Calculated properties

Within DFT (r2SCAN), ilmenite-type CuVO3 (space group R-3) is found to have a (∂Eg/∂T)_V at 300 K of -0.31 meV/K, an electron-phonon zero-point renormalization of the band gap (fixed lattice) of -127 meV and an explicit electron-phonon contribution to the Eg shift at 300 K (zero-point plus thermal) of -179 meV.
zinc-blende CdTe (space group F-43m) was studied in DFT (r2SCAN), where its temperature derivative of the energy gap at 300 K equals -0.39 meV/K, its band gap ZPR equals -44 meV, its band-gap renormalisation ΔEg at T = 300 K equals -139 meV, its Eg(300 K) − Eg(0 K) equals -95 meV and its isotropic average of the electronic dielectric tensor equals 7.50. When CdTe (F-43m) is measured, the electronic permittivity is 7.1.